O3-NaScO2 [R-3m]; DFT (PBEsol); length of lattice vector a 3.146 Å; lattice parameter c 16.24 Å; D_calc 3.576 g/cm^3; ⟨dNN⟩ 2.199 Å; minimum distance from O to its nearest neighbors 2.123 Å; longest O bond length in the first coordination shell 2.123 Å; vs expt.: a = 3.166, c = 16.27 Å (diffraction)
sodium indate [R-3m], -1.5% [0001] uniaxial strain; DFT (PBEsol); length of lattice vector a 3.246 Å; lattice parameter c 16.15 Å; D_calc 5.739 g/cm^3; ⟨dNN⟩ 2.257 Å; minimum distance from In to its nearest neighbors 2.202 Å; longest In bond length in the first coordination shell 2.202 Å; vs expt.: unstrained NaInO2 (CsCl2I type, R-3m): a = 3.235, c = 16.35 Å
GaBAs2 [R3m], +3% [0001] uniaxial strain; DFT (PBEsol); length of lattice vector a 3.669 Å; lattice parameter c 19.03 Å; D_calc 5.172 g/cm^3; ⟨dNN⟩ 2.197 Å; minimum distance from B to its nearest neighbors 2.097 Å; longest B bond length in the first coordination shell 2.222 Å
ordered Si0.5Ge0.4Sn0.1 [Imm2], sulfur incorporated on the germanium sublattice (next to 4 Ge), 1 out of 20; DFT (r2SCAN); length of lattice vector a 3.981 Å; unit cell dimension b 3.997 Å; lattice parameter c 28.32 Å; mean dopant–neighbour distance over the 4 closest atoms 2.529 Å; lattice volume change on a per-atom basis 0.277 %
Fe3AlH [Pm-3m]; DFT (PBEsol); length of lattice vector a 3.636 Å
BeZnSe2 [P3m1], nitrogen incorporated on the selenium sublattice (next to 3 Be and 1 Zn), 1 out of 18; DFT (PBE); length of lattice vector a 3.780 Å; lattice parameter c 6.347 Å; mean dopant–neighbour distance over the 4 closest atoms 1.777 Å; lattice volume change on a per-atom basis -4.015 %
Mg6LaAg [Amm2], at 1.5 GPa; DFT (PBE); length of lattice vector a 4.906 Å; unit cell dimension b 6.230 Å; lattice parameter c 12.44 Å; D_calc 3.428 g/cm^3; ⟨dNN⟩ 3.005 Å; mean Ag-site bond distance (CN = 10) 3.082 Å
fluorite-type titanium(II) hydride, at a pressure of 2 GPa; DFT (PBEsol); length of lattice vector a 4.357 Å; D_calc 4.005 g/cm^3; ⟨dNN⟩ 1.887 Å; minimum distance from H to its nearest neighbors 1.887 Å; longest H bond length in the first coordination shell 1.887 Å; relative volume change -1.277 %; vs expt.: TiH2 (CaF2 type, Fm-3m) at ambient pressure: a = 4.454 Å; TiH2 (fcc, Fm-3m) at ambient pressure: density 3.752 g/cm³
LiPt [P-6m2]; DFT (PBEsol); length of lattice vector a 2.717 Å; lattice parameter c 4.212 Å; D_calc 12.46 g/cm^3; ⟨dNN⟩ 2.626 Å; vs expt.: a = 2.728, c = 4.226 Å (diffraction)
K2PdC2 [P-3m1], +1.5% [0001] uniaxial strain; DFT (PBEsol); length of lattice vector a 5.077 Å; lattice parameter c 5.303 Å; D_calc 2.926 g/cm^3; ⟨dNN⟩ 2.105 Å; minimum distance from Pd to its nearest neighbors 2.013 Å; longest Pd bond length in the first coordination shell 2.013 Å; vs expt.: unstrained K2PdC2 (P-3m1): a = 5.109 Å (295 K, synchrotron powder diffraction)
bcc wolfram; DFT (PBEsol); length of lattice vector a 3.156 Å; D_calc 19.41 g/cm^3; ⟨dNN⟩ 2.734 Å; average bond length from W to its 8 closest atoms 2.734 Å; vs expt.: a = 3.17 Å (bcc), density 19.3 g/cm³ (bcc, wire)
hcp Cd [P63/mmc]; DFT (r2SCAN); length of lattice vector a 2.963 Å; lattice parameter c 5.791 Å; D_calc 8.477 g/cm^3; ⟨dNN⟩ 2.963 Å; minimum distance from Cd to its nearest neighbors 2.963 Å; longest Cd bond length in the first coordination shell 3.363 Å; vs expt.: a = 2.979, c = 5.618 Å (HCP), density 8.65 g/cm³ (hexagonal, 298 K)
SrGaGeH [P3m1]; DFT (PBEsol); length of lattice vector a 4.198 Å; lattice parameter c 4.856 Å; D_calc 5.176 g/cm^3; ⟨dNN⟩ 2.110 Å; minimum distance from H to its nearest neighbors 1.746 Å; longest H bond length in the first coordination shell 1.746 Å
TaWCo6 [P-6m2]; DFT (PBEsol); length of lattice vector a 5.071 Å; lattice parameter c 4.069 Å; D_calc 13.16 g/cm^3; ⟨dNN⟩ 2.455 Å
VRuSi [F-43m]; DFT (PBEsol); length of lattice vector a 5.657 Å; D_calc 6.607 g/cm^3; ⟨dNN⟩ 2.450 Å
GaAlBAs3 [P3m1], +2% (11-20) biaxial strain; DFT (PBEsol); length of lattice vector a 3.842 Å; lattice parameter c 9.666 Å; D_calc 4.535 g/cm^3; ⟨dNN⟩ 2.279 Å; minimum distance from Al to its nearest neighbors 2.405 Å; longest Al bond length in the first coordination shell 2.483 Å
Ga2SeS, sheet, two layers, turned 180°, S over Ga; PBE+D3(BJ); length of lattice vector a 3.691 Å; ⟨dNN⟩ 2.419 Å; thickness t measured between outermost atomic centres 12.64 Å; distance between the centres of the two layers 7.891 Å
ordered In0.5Ga0.5N [P-4m2]; DFT (PBEsol); length of lattice vector a 3.336 Å; lattice parameter c 4.784 Å; D_calc 6.627 g/cm^3; ⟨dNN⟩ 2.014 Å
rock salt strontium monosulfide [Fm-3m]; DFT (PBEsol); length of lattice vector a 5.968 Å; D_calc 3.739 g/cm^3; ⟨dNN⟩ 2.984 Å; vs expt.: a = 6.019 Å, density 3.643 g/cm³
vacancy-ordered double perovskite cesium hexabromotellurate(IV); DFT (r2SCAN); length of lattice vector a 11.06 Å; D_calc 4.285 g/cm^3; ⟨dNN⟩ 2.986 Å; vs expt.: a = 10.919 Å (cubic)
Li4In2GaAs [R-3m], -0.8% [11-20] uniaxial strain; DFT (PBEsol); length of lattice vector a 4.602 Å; lattice parameter c 22.67 Å; D_calc 4.851 g/cm^3; ⟨dNN⟩ 2.728 Å; minimum distance from As to its nearest neighbors 2.673 Å; longest As bond length in the first coordination shell 2.781 Å
Ti2CGe MAX phase [P63/mmc]; DFT (PBEsol); length of lattice vector a 3.053 Å; lattice parameter c 12.88 Å; D_calc 5.760 g/cm^3; ⟨dNN⟩ 2.258 Å; vs expt.: a = 3.07, c = 12.93 Å (MAX phase), density 5.68 g/cm³ (theoretical density from lattice parameters)
ZrNbMoC2 [R3m]; DFT (PBEsol); length of lattice vector a 3.176 Å; lattice parameter c 22.24 Å; D_calc 7.796 g/cm^3; ⟨dNN⟩ 2.179 Å
Ga3Al3P4Sb2 [Pmm2], Ge substituting for Al (next to 2 P and 2 Sb), 16.7% Ge; DFT (PBEsol); length of lattice vector a 3.996 Å; unit cell dimension b 12.15 Å; lattice parameter c 5.659 Å; mean dopant–neighbour distance over the 4 closest atoms 2.547 Å; lattice volume change on a per-atom basis 0.296 %
ordered Ga0.5Al0.5Sb [P-4m2], +2.25% (001) biaxial strain; DFT (PBEsol); length of lattice vector a 4.444 Å; lattice parameter c 5.997 Å; D_calc 4.771 g/cm^3; ⟨dNN⟩ 2.678 Å; minimum distance from Ga to its nearest neighbors 2.676 Å; longest Ga bond length in the first coordination shell 2.676 Å
GaB2As3 [P3m1]; DFT (r2SCAN); length of lattice vector a 3.587 Å; lattice parameter c 8.920 Å
B2NP [P-4m2]; DFT (r2SCAN); length of lattice vector a 2.904 Å; lattice parameter c 8.164 Å; D_calc 3.213 g/cm^3; ⟨dNN⟩ 1.751 Å; minimum distance from B to its nearest neighbors 1.675 Å; longest B bond length in the first coordination shell 1.888 Å
GaAlBP3 [P3m1]; DFT (PBEsol); length of lattice vector a 3.628 Å; lattice parameter c 9.097 Å; D_calc 3.210 g/cm^3; ⟨dNN⟩ 2.163 Å
ordered W0.5Mo0.5 [P4/nmm]; DFT (PBEsol); length of lattice vector a 3.143 Å; lattice parameter c 6.288 Å; D_calc 14.96 g/cm^3; ⟨dNN⟩ 2.719 Å
FeCoGeO4 [Pnma]; PBE+U; length of lattice vector a 10.66 Å; unit cell dimension b 6.178 Å; lattice parameter c 4.990 Å
antifluorite dipotassium telluride; DFT (r2SCAN); length of lattice vector a 8.186 Å; D_calc 2.492 g/cm^3; ⟨dNN⟩ 3.545 Å; minimum distance from K to its nearest neighbors 3.545 Å; longest K bond length in the first coordination shell 3.545 Å; vs expt.: a = 8.168 Å (antifluorite), density 2.5 g/cm³
Mo2Se3Te [P3m1], P3m1 order with 6% unlike pairs; r2SCAN+D3(BJ); length of lattice vector a 3.358 Å; lattice parameter c 13.27 Å; D_calc 7.129 g/cm^3; ⟨dNN⟩ 2.562 Å